Mn0.25Mo0.75Te2 [P6_3/mmc], configurationally random alloy by r2SCAN+rVV10 => energy of mixing 71.0 meV atom⁻¹, interaction parameter Ω 1.136 eV per shared site, D_calc 7.26 g/cm3, excess volume relative to Vegard's law -0.9 %
tetragonal TeO2 (101) with a SiO2 (101) (I-42d) overlayer by r2SCAN+rVV10 => shortest nearest-neighbour distance across the interface 1.64 angstrom
zinc metavanadate (ZnV2O6) [Pbcn] by Meep, on r2SCAN with the gap of HSE06 => extinction ratio of the wire grid at 193 nm 29.1 dB, wire-grid transmission for the passed polarisation at 193 nm 28 %
Ag1 Ir3 La2 Sb4 [P-4m2], substitutional Pt on the Ir site (Pt_{Ir}) (4-fold site), 1 in 12 by r2SCAN meta-GGA => a 4.636 angstrom, lattice parameter c 10.52 angstrom, average distance from the dopant site to its 4 nearest neighbors 2.781 angstrom, ΔV/V (per-atom volumes) 0.286 %
Cl15 Co1 Th6 [Im-3m] by r2SCAN+rVV10 => 3d-projected electron count per Co site in the occupied bands 7.6, normalized first moment of the occupied Co 3d projected density of states about the VBM -2.20 eV, 6d-projected electron count per Th site in the occupied bands 2.2, normalized first moment of the occupied Th 6d projected density of states about the VBM -3.65 eV, 5f-projected electron count per Th site in the occupied bands 0.5, normalized first moment of the occupied Th 5f projected density of states about the VBM -3.29 eV
Ag3 Al1 [Pmmn] by GGA-PBEsol => density of states N(E) averaged over approximately E_F ± 0.4 eV 0.301 states/eV per atom
CaAu3Ge [I4mm] by r2SCAN meta-GGA => optical dielectric constant (real part, 633 nm) -6.7, ε″(633 nm) 17
Ga1 Ge4 Pt3 Y2 [P-4m2] by r2SCAN meta-GGA => 4p-projected electron count per Ga site in the occupied bands 2.2, centre of gravity of the occupied Ga 4p states with respect to the Fermi energy -4.95 eV, 4s-projected electron count per Ge site in the occupied bands 1.4, centre of gravity of the occupied Ge 4s states with respect to the Fermi energy -9.46 eV, 4p-projected electron count per Ge site in the occupied bands 2.9, centre of gravity of the occupied Ge 4p states with respect to the Fermi energy -4.19 eV
C2H6BaN8O4 [C2/c], neutral O vacancy, site 8f at 0.01 0.25 0.57, O-rich by r2SCAN+rVV10 => formation energy without structural relaxation 6.56 eV, net moment change 0.0 Bohr magnetons
aluminium vanadate (AlVO4) [R-3], temperature: 300 by r2SCAN+rVV10 => lattice contribution to the c-axis thermal conductivity at 300 K from Boltzmann transport theory at the r2SCAN level 3.51 W m⁻¹ K⁻¹
CuAu-I ordered InGaAs2 [P-4m2], C–H complex (C_{As}–H_{i}), an ordered alloy by HSE06 hybrid DFT => E_bind (isolated defects minus complex) for C_{As} (q = -1) + H_{i} (q = +1) → (C_{As}-H_{i}) (q = 0) 1.48 eV
magnesium indium oxide (MgIn2O4) [P4_122] by r2SCAN meta-GGA => Fröhlich coupling constant α for electrons 1.09, binding energy of the electron polaron 75 meV, electron polaron effective mass 0.30 m0, mean polar LO phonon energy 68 meV
dimolybdenum trisulfide (Mo2S3) [P2_1/m] by OFR2 => cell volume per atom 16 Å^3/atom; vs lab value: volume 16.48 Å³/atom (diffraction)
Au1 Mg1 Zn2 [I4/mmm] by r2SCAN meta-GGA => bulk modulus K 97 GPa
Ca3 Nb2 O8 [R-3m] by HSE06 hybrid DFT => theoretical band gap 5.8 eV
Al1 O4 V1 Zn1 [Imma] by HSE06 hybrid DFT => theoretical smallest valence-to-conduction band separation at the same k-point 2.89 eV